With PBEsol+D3, we obtain for Na2CsAs in R-3m, No. 166 a volume of 32.0 Å3/atom.
With r2SCAN+rVV10, we obtain for In2BiNaBr6 in P2_1/c, No. 14 a volume of 32.2 Å3/atom.
With DFT (r2SCAN), we obtain for Sn3AgCa in Cm, No. 8 a volume of 27.4 Å3/atom.
With DFT (PBEsol), we obtain for Hg3S2Te in Imm2, No. 44 (remark: doubtful: it relaxed to a cell whose proportions differ from the given one's by over 8%) a volume of 28.3 Å3/atom.
Calculations on Ba5Au2O8 in I4/mmm with DFT (r2SCAN) yield a volume of 17.5 Å3/atom.
With PET-MAD-S 1.6 (machine-learned potential), we obtain for CuCd2Ti6 in Fmmm, No. 69 (+2.25% uniaxial deformation along [010]) a volume of 17.2 Å3/atom.
Measurements on Tl3AsSe3 (R3m) find a volume of 28.50 Å³/atom (diffraction). With DFT (PBEsol), we obtain for Tl3AsSe3 in R3m a volume of 27.8 Å3/atom.
With r2SCAN+U+rVV10, we obtain for MnPbCl6 in R-3m, No. 166 a volume of 25.5 Å3/atom.
Calculations on SnCdCs2TeSe3 in Cm, No. 8 with MACE-MPA-0 (machine-learned potential) yield a volume of 38.0 Å3/atom.
With DFT (PBEsol), we obtain for NbV3Hf2N6 in P-6m2, No. 187 a volume of 9.7 Å3/atom.
Calculations on ZnCaK2STe2 in Cm, No. 8 with DFT (PBEsol) yield a volume of 32.4 Å3/atom.
With r2SCAN+rVV10, we obtain for IrLa4NSe2 in P2/m, No. 10 a volume of 25.5 Å3/atom.
Calculations on CdRbAsF6 in P312, No. 149 with DFT (r2SCAN) yield a volume of 19.1 Å3/atom.
With optPBE-vdW, we obtain for InLu in P4/mmm, No. 123 a volume of 25.2 Å3/atom.
With hybrid DFT (HSE06), we obtain for AlIr2ZrCa in I-4m2, No. 119 a volume of 20.1 Å3/atom.
With r2SCAN+U, we obtain for Re2CuBa4O12 in C2/m, No. 12 a volume of 13.8 Å3/atom.
Calculations on CdBaAsF in P4/nmm, No. 129 with DFT (r2SCAN) yield a volume of 23.5 Å3/atom.
Calculations on ReRb2CsO4 in I-4, No. 82 with r2SCAN-L yield a volume of 21.8 Å3/atom.
With DFT (r2SCAN), we obtain for InSc4Ge3O4 in P-4m2, No. 115 a volume of 16.3 Å3/atom.
Calculations on GaTlF4 in C2/c, No. 15 with DFT (r2SCAN) yield a volume of 14.5 Å3/atom.
Calculations on Cr2SiOSe4 in P21 with r2SCAN+rVV10 yield a volume of 22.3 Å3/atom.
Calculations on Ni9Pd2Li in P-3m1, No. 164 with DFT (PBEsol) yield a volume of 11.2 Å3/atom.
With hybrid DFT (HSE06), we obtain for B2PAs in P-4m2, No. 115 (under 4 GPa pressure) a volume of 12.2 Å3/atom.
Experiment gives unstrained Ba2CaWO6 (I4/m) a volume of 14.76 Å³/atom (diffraction). With rev-vdW-DF2, we obtain for barium calcium tungstate in C2/m, No. 12 (-2% uniaxial deformation along [001]) a volume of 14.9 Å3/atom.
Calculations on BeHg2Te3 in Cmc21 with r2SCAN+D3(BJ)-ATM yield a volume of 29.9 Å3/atom.
Calculations on LaScP2 in R-3m with DFT (r2SCAN) yield a volume of 23.1 Å3/atom.
Calculations on Sn4Ga7InMg4N16 in I-4, No. 82 with r2SCANh yield a volume of 12.7 Å3/atom.
Calculations on Fe2Pt5Ge in Pbam with DFT (r2SCAN) yield a volume of 14.6 Å3/atom.
As measured, C4H17N8O4PS2 (P-1) has a volume of 9.70 Å³/atom (295 K, diffraction). Calculations on C4H17N8O4PS2 in P-1 with r2SCAN+rVV10 yield a volume of 9.2 Å3/atom.
Calculations on RaAs2F12 in P1, No. 1 with r2SCAN+rVV10 yield a volume of 14.7 Å3/atom.
Calculations on Pd3Fe8Mn in Pmmm, No. 47 with DFT (r2SCAN) yield a volume of 13.1 Å3/atom.
Calculations on Ni2CrMo in I4/mmm, No. 139 with DFT (r2SCAN) yield a volume of 12.2 Å3/atom.